## LuInSe2 (0001) surface (space group No. 166)
r²SCAN+rVV10 results
E_surf: 0.23 J m⁻²

## Nb6RuAu (space group No. 200)
PBEsol results
incompressibility: 214 GPa

## Li2Zr6Ta3C6O6 (001) surface (space group No. 12)
r2SCAN results
E_surf: 0.45 J m⁻²

## KMnClF2 (space group P4/mmm)
r²SCAN+U results
conduction-band effective mass parallel to the ab plane: 0.56 m_e
electron effective mass along the c axis: 0.38 m_e

## CuAuF4 (space group P-1)
r2SCAN results
first-neighbor distance r(Cu–F): 1.87 Å
first-neighbor distance r(Au–F): 2.07 Å

## Pb4H8N2S2 (space group No. 15)
HSE06 results
calculated energy band gap: 2.51 eV

## rock-salt BaO (space group Fm-3m)
r2SCAN results
temperature derivative of the valence band maximum energy at room temperature without thermal expansion: 0.25 meV/K
fixed-lattice zero-point renormalisation of the valence band edge: 189 meV
valence band edge shift at room temperature (fixed lattice): 224 meV

## cubic perovskite potassium tantalate
PBEsol results
average ε∞: 5.457
long-wavelength refractive index n∞ averaged over polarisation directions: 2.336
birefringence n∥ − n⊥ relative to the optic axis: 0.000
experiment: electronic permittivity = 4.3 (single crystal, infrared reflectivity), refractive index = 2.24 (cubic perovskite, at 633 nm, 298 K)